DFT results

- orthorhombic lanthanum platinum germanide LaPtGe2 in Cmcm, (001) face, 11.0 Å thick film: DFT (r2SCAN) electronic density of states near the Fermi level (within about 0.2 eV) 0.508 states/eV per atom
- GaCr4S8 in F-43m: DFT (r2SCAN) interband part of Im ε(ω) at a photon energy of 3 eV 6.9, interband part of Im ε(ω) at a photon energy of 5 eV 7.4
- monoclinic EuFHO in C2/m: DFT (r2SCAN) E_f -2.67 eV atom⁻¹
- orthorhombic strontium copper rhodium oxide Sr2CuRhO5 in Cmc21: hybrid DFT (HSE06) calculated direct band gap 1.46 eV
- tetragonal AsNiOSi in P4/nmm: DFT (r2SCAN) L* 75, colour parameter a* -1, CIELAB yellow-blue coordinate b* 4, CIELAB chroma C* 4
- monoclinic LiVO3 in C2/c: DFT (r2SCAN) 3d-projected electron count per V site in the occupied bands 2.9, band center ε_3d − E_VBM of occupied V states -2.99 eV, 2p-projected electron count per O site in the occupied bands 4.8, band center ε_2p − E_VBM of occupied O states -1.99 eV
- Mg5Zn6 in Cmmm: DFT (r2SCAN) atomic volume 17.4 A^3/atom
- orthorhombic Cr2MnO8Te in Cmmm: r²SCAN+U 5p-projected electron count per Te site in the occupied bands 1.2, band center ε_5p − E_VBM of occupied Te states -7.22 eV, 2p-projected electron count per O site in the occupied bands 5.0, band center ε_2p − E_VBM of occupied O states -4.13 eV
- orthorhombic copper indium zirconium selenide CuInZrSe3 in Cmcm, native selenium interstitial (Se_{i}): r²SCAN with HSE06 band edges (remark: further charges may be stable) transition level ε(0/2-) measured from the VBM 0.77 eV, transition level ε(0/2-) measured down from the CBM 0.02 eV
- tetragonal indium oxide InO in I4/mmm: the study of doping limits (r²SCAN, against HSE06's band edges) n-type dopability limit below the conduction-band minimum (CBM) -1.48 eV, p-type pinning energy relative to the VBM 0.67 eV, lower of the n-type and p-type doping limits -1.48 eV
- SrPdIn2 in Cmcm, dilute Mn solute: DFT (r2SCAN) (remark: it replaces In) solution enthalpy at the solid solubility limit 0.38 eV, volume change -1.2 Å³ per solute atom, solute magnetic moment 4.3 Bohr magnetons
- monoclinic lanthanum aluminum germanide La2AlGe2 in C2/c, (20-1) face: RPBE (remark: on (20−1), next to Al and La) dissociation barrier of adsorbed N2 (RPBE) 0.87 eV, activation barrier E_a for dissociating gaseous N2 on the surface, calculated with the RPBE functional 0.51 eV, N2 dissociation TS energy (RPBE) 0.46 eV
- cubic barium bismuth indium oxide Ba2BiInO6 in Fm-3m: DFT (r2SCAN) crystal density 7.60 g/cm3, energy above the convex hull of competing phases -28 meV atom⁻¹, cohesive energy 4.69 eV atom⁻¹, density of states at the Fermi level 0.01 per eV per atom
- monoclinic HO5SSm in P21/c, at 300 kelvin: DFT (r2SCAN) a-axis phonon thermal conductivity κ_ph 3.0 W/mK, lattice contribution to the b-axis thermal conductivity 2.1 W/mK, phonon thermal conductivity parallel to c 2.3 W/mK
- tetragonal N11Si6Sm3 in P4bm: DFT (r2SCAN) highest polar longitudinal optical phonon frequency 1201 cm^-1
- delta-AlHO2 in Pmn21: RPBE compression modulus 122 GPa [measured: bulk modulus 152 GPa (powder, static compression)]
- cubic rubidium manganese palladium bromide Rb2MnPdBr6 in Fm-3m: r²SCAN+U+rVV10 E_above_hull 46 meV atom⁻¹, crystal density 4.61 g/cm3
- orthorhombic BaSi2: DFT (r2SCAN) shear modulus 21 GPa, modulus of elasticity 51 GPa
- cubic manganese vanadium selenide MnV4Se8 in F-43m, at 300 kelvin: DFT (r2SCAN) lattice heat conductivity 7.0 W/mK, κ_L (isotopically pure) 7.1 W/mK, lattice thermal conductivity including grain-boundary scattering (100 nm grains) 3.2 W/mK, lattice contribution to the thermal diffusivity 3.8 mm²/s, heat capacity at constant volume (C_v) 1.83 MJ/(m³ K), heat-capacity-weighted anharmonic phonon linewidth as a percentage of frequency 1.1
- tetragonal GeHf2O8Si in I-4: MS2 (remark: doubtful) hole eff. mass (directional harmonic avg.) 1.453 mₑ
- orthorhombic Lu2Mn3NiGa4 intermetallic in C222: hybrid DFT (HSE06) (remark: not the ground state; doubtful) lowest zone-center optical phonon frequency (negative if imaginary) 54.64 cm^-1
- rhombohedral La6Zn7 intermetallic in R-3m: DFT (r2SCAN) ρλ along the worst axis 18.4 ×10⁻¹⁶ Ω m²
- hexagonal ordered Sr0.6Ca0.4O in P63/mmc: DFT (r2SCAN) net magnetic moment μ 0.00 μB per atom
- CaAu2GaAl in P4/nmm: DFT (r2SCAN) interband part of Im ε(ω) at a photon energy of 3 eV 6.7, interband part of Im ε(ω) at a photon energy of 5 eV 6.0